Pt3Fe (L1_2, Pm-3m, 4 atoms per cell) | experimental | unit cell volume 58 Å³
LaSiBO5 (P31, 24 atoms per cell, diffraction) | experimental | unit cell volume 272 Å³
AlCuY (Fe2P type, P-62m, 9 atoms per cell) | experimental | unit cell volume 173 Å³
C10H2KO8S4 (P-1, Z = 1, 293 K, diffraction) | experimental | unit cell volume 343 Å³
LiPH2O4 (Pna21, Z = 4, diffraction) | experimental | unit cell volume 329 Å³
MnAu (B2, tetragonally deformed, P4/mmm, Z = 1) | experimental | unit cell volume 34 Å³
BaTeF6 (Fdd2, Z = 16, diffraction) | experimental | unit cell volume 2060 Å³
K3AgSn3Se8 (tetragonal, P4/nbm, 30 atoms per cell, single crystal) | experimental | unit cell volume 877 Å³
CeSF (P4/nmm, Z = 2, single crystal, 293 K, single-crystal X-ray diffraction) | experimental | unit cell volume 112 Å³
KMgBO3 (P213, Z = 4, powder, X-ray diffraction) | experimental | unit cell volume 319 Å³
TlBr (CsCl type, Pm-3m, 2 atoms per cell) | experimental | unit cell volume 61 Å³
NiSbS (ullmannite, P213, Z = 4, single crystal, natural mineral, Salchendorf, Siegen) | experimental | unit cell volume 205 Å³
ErMnO3 (P63cm, 30 atoms per cell, 293 K, diffraction) | experimental | unit cell volume 370 Å³
Na3Li3Ti2F12 (Ia-3d, 160 atoms per cell, diffraction) | experimental | unit cell volume 1950 Å³
Gd6FeBi2 (P-62m, Z = 1, 120 K, diffraction) | experimental | unit cell volume 256 Å³
TaFe2 (hexagonal, P63/mmc, 12 atoms per cell) | experimental | unit cell volume 157 Å³
Sc2Pd2O7 (pyrochlore, Fd-3m, Z = 8) | experimental | unit cell volume 942 Å³
Sn2Pt (Fm-3m, 12 atoms per cell, polycrystal, Guinier powder XRD) | experimental | unit cell volume 266 Å³
Sc2CuRh5B2 (P4/mbm, Z = 2, 298 K) | experimental | unit cell volume 260 Å³
LaB6 (Pm-3m, 7 atoms per cell, diffraction) | experimental | unit cell volume 72 Å³
TlGdSe2 (α-NaFeO2 type, R-3m, hexagonal axes, 12 atoms per cell) | experimental | unit cell volume 358 Å³
Ba2CaTl2(CuO4)2 (I4/mmm, 30 atoms per cell, single crystal, single-crystal X-ray diffraction) | experimental | unit cell volume 436 Å³
NbSe2 (3R, R3m, hexagonal axes, 9 atoms per cell, phase reported at Nb excess x about 0.11) | experimental | unit cell volume 195 Å³
Tl2Ba2CuO6 (body-centered tetragonal, I4/mmm, 22 atoms per cell) | experimental | unit cell volume 340 Å³
LuInPd (P-62m, Z = 3, room-temperature powder XRD) | experimental | unit cell volume 186 Å³
BaTiO3 (cubic perovskite, Pm-3m, 5 atoms per cell, phase stable above 393 K) | experimental | unit cell volume 65 Å³
Ti3O5 (Cmcm, 32 atoms per cell, diffraction) | experimental | unit cell volume 344 Å³
Ca3Fe2(SiO4)3 (andradite (garnet), Ia-3d, 160 atoms per cell) | experimental | unit cell volume 1770 Å³
Y3Fe5O12 (Ia-3d, 160 atoms per cell, diffraction) | experimental | unit cell volume 1900 Å³
ZnS (wurtzite, P63mc, 4 atoms per cell, 300 K) | experimental | unit cell volume 78 Å³
SrO (Fm-3m, 8 atoms per cell, diffraction) | experimental | unit cell volume 137 Å³
CoO2 (P-3m1, Z = 1, X-ray powder diffraction) | experimental | unit cell volume 29 Å³